DFT results

Crystal; Symmetry; System; Method; Result; measured
KO3Br; No. 160; at a pressure of 1.5 GPa; PBEsol; atomic volume 15.6 A^3/atom; KO3Br (R3m) at ambient pressure: volume = 16.95 Å³/atom (diffraction)
SrCaO2; No. 123; -; LDA; atomic volume 14.9 A^3/atom; -
VRuSi; F-43m; -; PET-OMAD-S (machine-learned potential); "modulus of rigidity (Hill average) 38.82 GPa; VRH-averaged elastic modulus E 109.4 GPa; second-order elastic constant C11 242.2 GPa; second-order elastic constant C12 181.8 GPa; second-order elastic constant C44 45.94 GPa; Voigt-Reuss-Hill Poisson ratio ν_VRH 0.410"; -
iron(II) oxide; No. 63; -; r2SCAN+U; "D_calc 5.83 g cm⁻³; E_compound − E_competing phases 113 meV/atom"; FeO (wüstite, Fm-3m): density = 5.7 g/cm³
Ir3As2P4; P21/c; -; r²SCAN; "D_calc 9.78 g cm⁻³; E_compound − E_competing phases 40 meV/atom; cohesive energy 5.23 eV/atom"; -
CsNbI3; P63/mmc; u: 3.6, double counting: following, kelvin: 600; PBEsol+DMFT at 600 K with U = 3.6 eV; smaller of the magnetic-ion shares of the valence and conduction band edge states in DMFT, taken as 0 when no gap exists or a wide band sets it 0.0 %; -
SnMoO4; No. 198; -; r2SCAN+rVV10; heat of formation -1.93 eV/atom; -
Ca2CuSi2; No. 63; -; r²SCAN; "D_calc 3.05 g cm⁻³; E_compound − E_competing phases 20 meV/atom; cohesive energy 3.98 eV/atom; N(E_F) 0.36 per eV per atom"; -